Simulation summary

crystal  symmetry  system  method  remark  result  experiment
TaMo23Ir8  I-4m2  -  optPBE-vdW  -  DOS near EF (about ±0.4 eV) 1.072 states/eV per atom  -
Cu2SnSb  P-6m2  -  TM  -  DOS near EF (about ±0.4 eV) 0.370 states/eV per atom  -
FeBe3  P4/mmm  -1.6% strain applied along the [110] axis  r²SCAN+SOC  not the ground state  DOS near EF (about ±0.4 eV) 0.419 states/eV per atom; maximum spin magnetic moment on a single atom 1.542 μ_B; magnitude of the largest atomic orbital magnetic moment 0.025 μ_B  -
MgSn2HgTe4  P2/m  -  BLYP  -  DOS near EF (about ±0.4 eV) 0.266 states/eV per atom  -
Mn5B2Sn  I4/mcm  -  r2SCAN  -  DOS near EF (about ±0.4 eV) 0.543 states/eV per atom; degree of spin polarisation around EF 16.06 %; maximum spin magnetic moment on a single atom 2.749 μ_B  -
Lu2InSn3O6  C2/m  -  r2SCAN  -  DOS near EF (about ±0.4 eV) 0.124 states/eV per atom; polycrystalline shear modulus in the Voigt-Reuss-Hill approximation 50.00 GPa; E_VRH 131.3 GPa; Poisson's ratio from the Hill-averaged bulk and shear moduli 0.314; polycrystalline longitudinal elastic wave velocity vl 4.867 km s⁻¹; transverse sound velocity vt of the polycrystalline aggregate 2.537 km s⁻¹  -
TaNbC2  R3m  substitutional phosphorus impurity at the carbon site (P_C) (site 3 of 8), doped with 4.17% phosphorus  HSE06  -  DOS near EF (about ±0.4 eV) 0.277 states/eV per atom  -
NiAs-type IrSn  -  substitutional zirconium impurity at the tin site (Zr_Sn), doped with 6.25% zirconium  LDA  -  DOS near EF (about ±0.4 eV) 0.463 states/eV per atom  -
Zr5CdPb3  P6_3/mcm  under biaxial strain of -0.5% in the (0001) plane  mTASK  -  DOS near EF (about ±0.4 eV) 0.653 states/eV per atom  -
Nb5RuSi2  P-4m2  -  PBEsol  -  DOS near EF (about ±0.4 eV) 0.527 states/eV per atom; polycrystalline shear modulus in the Voigt-Reuss-Hill approximation 112.3 GPa; E_VRH 286.9 GPa; elastic stiffness c11 376.0 GPa; elastic stiffness c12 124.9 GPa; elastic stiffness c13 124.5 GPa  -
Ti3Co4Cu  R-3m  Pt substituting for Co (next to 6 Co, 3 Cu and 5 Ti), 1 in 16  PBEsol  -  DOS near EF (about ±0.4 eV) 0.780 states/eV per atom; degree of spin polarisation around EF 9.65 %; total magnetization of the cell 2.514 μ_B; maximum spin magnetic moment on a single atom 0.323 μ_B  -
PtPdGe2  Pmn21  -  LDA  -  DOS near EF (about ±0.4 eV) 0.292 states/eV per atom  -
GdScCu4  Pmma  1 + 1 superlattice  r2SCAN  -  DOS near EF (about ±0.4 eV) 0.644 states/eV per atom; degree of spin polarisation around EF 3.86 %; maximum spin magnetic moment on a single atom 7.163 μ_B  -
Fe2Al3  I4/mmm  -  PBEsol  -  DOS near EF (about ±0.4 eV) 0.897 states/eV per atom; degree of spin polarisation around EF -14.48 %; maximum spin magnetic moment on a single atom 0.142 μ_B  -
LaFeO3  R-3c  UUDD spin arrangement  LDA  -  DOS near EF (about ±0.4 eV) 0.644 states/eV per atom; maximum spin magnetic moment on a single atom 2.300 μ_B; energy difference E − E(ferromagnetic start) 109.3 meV per Fe atom  LaFeO3 (Pnma): ordered moment 4 μB (for Fe, 290 K, neutron powder diffraction)
B2 PdAl  Pm-3m  -  HISS  doubtful  DOS near EF (about ±0.4 eV) 0.271 states/eV per atom  -
TaNbRu2  P4/mmm  -  optPBE-vdW  -  DOS near EF (about ±0.4 eV) 1.100 states/eV per atom; TaRu–NbRu mixing energy (P4/mmm endmembers as reference) 0.037 meV/atom  -
TaMo3SSe7  P3m1  neutral interstitial sulfur (S_i), calculated in a cell of 36 atoms  optB88-vdW  -  DOS near EF (about ±0.4 eV) 0.267 states/eV per atom  -
PdCuTe2Se2  P2  superlattice with 4/4 periodicity  r2SCAN  -  DOS near EF (about ±0.4 eV) 0.439 states/eV per atom  -
Rb2NaHgF6  Fm-3m  substitutional indium impurity at the mercury site (In_Hg), 1/4 substitution  r²SCAN+SOC  doubtful: the average over energy may be far from the value at the Fermi level itself, and can even change the other way  DOS near EF (about ±0.4 eV) 0.392 states/eV per atom  -
Ba2CaTaO6  C2/m  -  HSE06  -  DOS near EF (about ±0.4 eV) 0.659 states/eV per atom  -
CoPt2  Immm  ↑↓↑↓ spin order  AM05  -  DOS near EF (about ±0.4 eV) 1.286 states/eV per atom; maximum spin magnetic moment on a single atom 1.946 μ_B  -
RuIrNi4Al2C  P4mm  superlattice with 1/1 periodicity  SCAN+rVV10  -  DOS near EF (about ±0.4 eV) 0.588 states/eV per atom  -
In2PAs  C2/m  -  LDA  -  DOS near EF (about ±0.4 eV) 0.477 states/eV per atom  -
CrRh2Ni5  Pbam  -  r2SCAN  -  DOS near EF (about ±0.4 eV) 1.413 states/eV per atom  -
Pd3Sn7  Im-3m  -  rev-vdW-DF2  -  DOS near EF (about ±0.4 eV) 0.516 states/eV per atom  -
Sc8P3Te3S  R-3m  neutral phosphorus-site vacancy (V_P), calculated in a cell of 30 atoms  PBEsol  -  DOS near EF (about ±0.4 eV) 0.561 states/eV per atom  -
YTaN2  P3m1  P3m1-type order, 12% pairs of dissimilar atoms  SCAN+rVV10  -  DOS near EF (about ±0.4 eV) 0.283 states/eV per atom  -
Ti8C5  R-3m  -  HSE06  -  DOS near EF (about ±0.4 eV) 0.334 states/eV per atom  -
Ir7Al  Fm-3m  -  HSE06  -  DOS near EF (about ±0.4 eV) 0.536 states/eV per atom  -
Fe3Al  Fm-3m  -  PBEsol  -  DOS near EF (about ±0.4 eV) 1.032 states/eV per atom; degree of spin polarisation around EF -19.51 %; maximum spin magnetic moment on a single atom 2.354 μ_B  ordered moment 1.46 μB (D03, for Fe, Fe1 site)
Zr3Te4Se2  Cm  -  rVV10  -  DOS near EF (about ±0.4 eV) 0.305 states/eV per atom; polycrystalline shear modulus in the Voigt-Reuss-Hill approximation 18.87 GPa; E_VRH 46.64 GPa; maximum phonon frequency at Γ (simulation cell) 217.7 cm^-1; Poisson's ratio from the Hill-averaged bulk and shear moduli 0.236  -